First-principles data

Sc₆Au₅Zn (Cmmm, no. 65) | DFT-r2SCAN | width of hyperbolic range 0.00 eV | mean interband ε2 from 800 to 2500 nm 29
Pmn2₁ AgCd₂GaS₄(100)/P2₁3 RuGe(100) | r2SCAN+rVV10 with HSE06 band edges | valence offset (film less substrate) -1.21 eV | conduction offset (film less substrate) 0.467 eV
Hf₂MoPd (P4/mmm, no. 123) | DFT-r2SCAN | formation energy -0.45 eV/atom
Sc₂AsSe (C2/m, no. 12) | DFT (LDA) | volume 19.2 Å³/atom
Cu15Al4Si (P4/mmm) | DFT-r2SCAN | interband ε2 (3 eV) 11 | interband ε2 (5 eV) 6.9
CaIn₂P₂ (R-3m, no. 166), at 600 K | r2SCAN+rVV10 | lattice thermal conductivity 3.5 W/(m K) | isotopically pure lattice thermal conductivity 3.5 W/(m K) | lattice thermal conductivity in 100 nm grains 2.2 W/(m K) | lattice thermal diffusivity 2.1 mm²/s | isochoric heat capacity 1.65 MJ/(m³ K) | heat capacity weighted anharmonic linewidth percent of frequency 3.4
C₉H₁₄O₅ (P2₁, no. 4) | r2SCAN+rVV10 | electron mass (along b) 8.9 m_e | electron mass (along a) 36 m_e
IrPtB (P2₁/m, no. 11) | DFT-r2SCAN | electrons per atom (filled shells, Ir 5d) 7.8 | band centre from the Fermi level (filled shells, Ir 5d) -3.70 eV | electrons per atom (filled shells, Pt 5d) 8.8 | band centre from the Fermi level (filled shells, Pt 5d) -4.25 eV | electrons per atom (filled shells, B 2p) 2.4 | band centre from the Fermi level (filled shells, B 2p) -5.68 eV
kesterite Ag₂ZnGeS₄, at 300 K | DFT-r2SCAN | frequency below which heat is carried (50%) 34 cm-1 | frequency below which heat is carried (90%) 111 cm-1
VPtGe (P2₁/m, no. 11) | DFT-r2SCAN | elastic constant (C44) 103 GPa | elastic constant (C55) 82.3 GPa | elastic constant (C66) 84.0 GPa | elastic constant (C15) -6.6 GPa | elastic constant (C25) 1.1 GPa | elastic constant (C35) -19.6 GPa
Al₄CON₂ (Pmn2₁, no. 31) | DFT-HSE06 | calculated least direct gap 4.95 eV
Al₂GeO₄ (Ama2, no. 40), electrons as charge carriers | HSE06 + spin-orbit coupling | Seebeck coefficient at 900 K (doping 1e+18 per cm³) -716 μV/K | Seebeck coefficient at 900 K (doping 1e+19 per cm³) -518 μV/K | Seebeck coefficient at 900 K (doping 1e+20 per cm³) -324 μV/K | Seebeck coefficient at 900 K (doping 1e+21 per cm³) -145 μV/K
Cs₂MgTiMo₄O₁₆ (P-1, no. 2) | DFT-r2SCAN | density 3.60 g/cm³ | energy above competing phases -3 meV/atom | cohesive energy 5.59 eV/atom
B20 RuGe (P2₁3, no. 198) | DFT-r2SCAN | bulk over shear modulus 2.08 | longitudinal sound speed 5.51 km/s | transverse sound speed 2.98 km/s | mean sound speed 3.33 km/s | Debye temperature 408 K | minimum lattice thermal conductivity 1.1 W/(m K)
LaPd₃P₂ (C2/m, no. 12) | DFT-r2SCAN | states at the Fermi level per eV per atom of its element (La 5d) 0.44 | states at the Fermi level per eV per atom of its element (La 4f) 0.074 | states at the Fermi level per eV per atom of its element (Pd 4d) 0.33 | states at the Fermi level per eV per atom of its element (P 3p) 0.43
Ba₂ScO₃F (100) (I4mm, no. 107), Ba₂ScO₃F termination above Ba₂ScO₃F, from the bulk band edges | DFT-r2SCAN | surface electron affinity 0.06 eV
Ca₂PtPuO₆ (C2/m, no. 12) | r2SCAN+U | sizes of spin moments (with spin-orbit coupling, Pu) 2.00 μB | net spin moment (with spin-orbit coupling) 1.95 μB per formula unit
CsPrCdTe₃ (Cmcm, no. 63) | r2SCAN+rVV10 | formation energy -1.32 eV/atom
X1 phase yttrium monosilicate, substitutional C on the O site, site 4e at 0.29 0.07 0.34 | r2SCAN with HSE06 band edges | transition level above valence band (+4/+3) 2.38 eV | transition level below conduction band (+4/+3) 4.14 eV | transition level above valence band (-1/-2) 4.05 eV | transition level below conduction band (-1/-2) 2.47 eV
Pm-3m MgAg(100) deposited on Pmn2₁ Cu₂HgSiS₄(110) | r2SCAN+rVV10 with HSE06 band edges (remark: this method failed a lab check: a barrier's change between two metals on one substrate) | electron barrier 0.115 eV | hole barrier 1.53 eV
K₃ReClF₆ (P4/mbm, no. 127) | DFT-r2SCAN | sizes of spin moments (with spin-orbit coupling, Re) 1.44 μB | net spin moment (with spin-orbit coupling) 2.95 μB per formula unit
Fe₅Co₄ (I4/mmm, no. 139) | DFT-r2SCAN | largest atomic moment 3.02 μB | magnetisation 2.44 T | size of the spin polarisation at Fermi level 40 % | lead of parallel spins over the best other order 207 meV per magnetic atom
ordered Cs₁.₅K₀.₅PoO₃ (P-3m1, no. 164) | r2SCAN+rVV10 | calculated band gap 3.44 eV
AgCu₅ (P4/mmm, no. 123) | EAM (force field) (remark: without LO-TO splitting) | highest zone-center phonon 253 cm-1
SrO, O migration by the vacancy mechanism, rock-salt, charge +2 | CCSD(T) embedded in RPA+ (remark: not checked against measurements) | migration barrier (one hop, over the shortest distance, 3.65 Å) 1.70 eV
NiPt (I4/mmm, no. 139) | DFT-r2SCAN | electrons per atom (filled shells, Ni 3d) 8.7 | band centre from the Fermi level (filled shells, Ni 3d) -2.13 eV | electrons per atom (filled shells, Pt 5d) 9.0 | band centre from the Fermi level (filled shells, Pt 5d) -3.60 eV
SrNi₂Si₂ (I4/mmm, no. 139) | DFT-r2SCAN | calculated band gap 0.00 eV
tellurium(VI) oxide (TeO₃) (Cmcm, no. 63) | DFT-HSE06 | calculated least direct gap 2.70 eV | calculated band gap with spin-orbit coupling 2.70 eV [lab value: TeO3 (VF3-type rhombohedral (phase I, beta-TeO3), R-3c): band gap = 3.25 eV (powder)]
Sc2Ti2O7 (C2/m) | DFT-r2SCAN | volume 13.1 Å³/atom
Y₂Ag₅F₁₂ (C2/m, no. 12) | DFT-r2SCAN | electron mass (along b) 12 m_e
Y2PdN2 (I4/mmm) | DFT-r2SCAN | absorption of a small sphere in water (400 to 700 nm) 21 μm²/μm³ | absorption of a small sphere in water (700 to 1350 nm) 3.9 μm²/μm³
Sr₃CoTaO₇ (I4mm, no. 107) | r2SCAN+U | shear modulus 68 GPa | Young's modulus 174 GPa